Simulation summary

Compound, Space group, System, experiment, Method, Remark, Result
RuRhPt2, P4/mmm, -, -, r2SCAN meta-GGA, -, compression modulus 292 GPa
tetragonal ordered Mg₀.₅Hg₀.₂₅Zn₀.₂₅S, "I4̄2m, #121", lithium replacing mercury, -, r2SCAN with HSE06 band edges, further charges may be stable, no. of unpaired electrons for defect charge 0 1; no. of unpaired electrons for defect charge -1 0.00
monoclinic Tl₂Mn₃Te₆, "C2/m, #12", -, -, r2SCAN+rVV10, -, density of states at the Fermi energy including spin-orbit interaction 0.40 per eV per atom
rock salt silver chloride, -, -, a = 5.55 Å, r2SCAN meta-GGA, -, unit cell dimension a 5.545 Å